Computed values

compound; symmetry; system; functional; remark; top optical phonon [cm-1]; experiment
Mo2ScO7F; P2/c, #13; -; r²SCAN; without LO-TO splitting; 938; -
Au2K; Imma, #74; -; PET-OMAD-S (machine-learned potential); without LO-TO splitting; 144; -
BeCu2SiS3Se; Cm, #8; -; r²SCAN; without LO-TO splitting; 557; -
SnMnZnF6; P-31c, #163; -; r2SCAN+U; without LO-TO splitting; 434; -
Ba2Ca2Bi2Se; I4/mmm; -; r2SCAN+rVV10; without LO-TO splitting; 336; -
Mg2Si2P3As; C2; -; PET-OMAD-S (machine-learned potential); without LO-TO splitting; 473; -
D022 niobium trialuminide; -; ε_biax = -2.4% in the (110) plane, all other strains zero; r²SCAN; without LO-TO splitting; 410; -
SnInLaSr; F-43m, #216; -; BEEF-vdW; without LO-TO splitting; 116; -
InAl2As2Bi; Pm, #6; with the lattice vectors of InAl2As2Sb; r²SCAN; without LO-TO splitting; 360; -
SnSc2ZnN4; I-4, #82; -; PBEsol; without LO-TO splitting; 625; -
Al6Si5; R-3c, #167; ε_biax = -2.4% in the (0001) plane, all other strains zero; MACE-MPA-0 (machine-learned potential); without LO-TO splitting; 417; -
Hg2AuBSe2S2; Pmn21, #31; -; PBEsol; without LO-TO splitting; 668; -
Mo3TaZr2; P2/m, #10; -; SevenNet-0 (machine-learned potential); without LO-TO splitting; 201; -
AlIn2As3; C2221, #20; -; PET-OMat-S (machine-learned potential); without LO-TO splitting; 330; -
1T-titanium diselenide; P-3m1, #164; -; r2SCAN+D3(BJ); without LO-TO splitting; 306; -
TaB4 (tantalum tetraboride); P63/mmc, #194; -; HISS+SOC; without LO-TO splitting; 983; -
KCl (potassium chloride); -; -; PET-OMAD, harmonic, on a structure that the potential relaxed and DFT didn't; without LO-TO splitting; 136; highest zone-centre phonon = 145.4 cm⁻¹
GaLaBa2S5; P-1, #2; -; r2SCAN+rVV10; without LO-TO splitting; 378; -
Rh2ZnAl; Fm-3m; +1% uniaxial strain along [001]; HISS; without LO-TO splitting; 305; -
GaCuRhCa2; Imm2, #44; at p = 0.5 GPa; r²SCAN; without LO-TO splitting; 233; -
IrMnSrP2; I-4m2, #119; -; HSE06; without LO-TO splitting; 419; -
TaAg3Se2Te2; Cmm2, #35; -; r²SCAN; without LO-TO splitting; 255; -
InAgTeSe; Cc, #9; -; r2SCAN+rVV10; without LO-TO splitting; 204; -
Sb2SSeTe; P21/m, #11; under biaxial strain of +2% in the (010) plane; rVV10; without LO-TO splitting; 243; -
orthorhombic silicon diselenide; -; -; MACE-MPA-0+D3(BJ) (machine-learned potential); without LO-TO splitting; 451; highest zone-centre phonon = 515 cm⁻¹ (bulk chain structure of edge-sharing tetrahedra, Raman)
PdSb2F12 (palladium(II) hexafluoroantimonate); P-1, #2; -; r2SCAN+rVV10; without LO-TO splitting; 700; -
MoN (molybdenum mononitride); P63/mmc, #194; -; PBEsol; without LO-TO splitting; 612; -
ZrMo2O8; Pmn21; +2% uniaxial strain along [010]; r2SCAN+D3(BJ)-ATM; without LO-TO splitting; 1016; -
Sn2SSe2Te; Imm2; -; r²SCAN; without LO-TO splitting; 282; -
BiNbTi; P4/nmm, #129; -; HISS; without LO-TO splitting; 286; -
Pd4Ru2Sc3Zr3; I4/mmm, #139; ε_biax = +1.6% in the (110) plane, all other strains zero; SevenNet-l3i5 (machine-learned potential); without LO-TO splitting; 217; -
AgLa2S4; P21/c, #14; -; r²SCAN; without LO-TO splitting; 485; -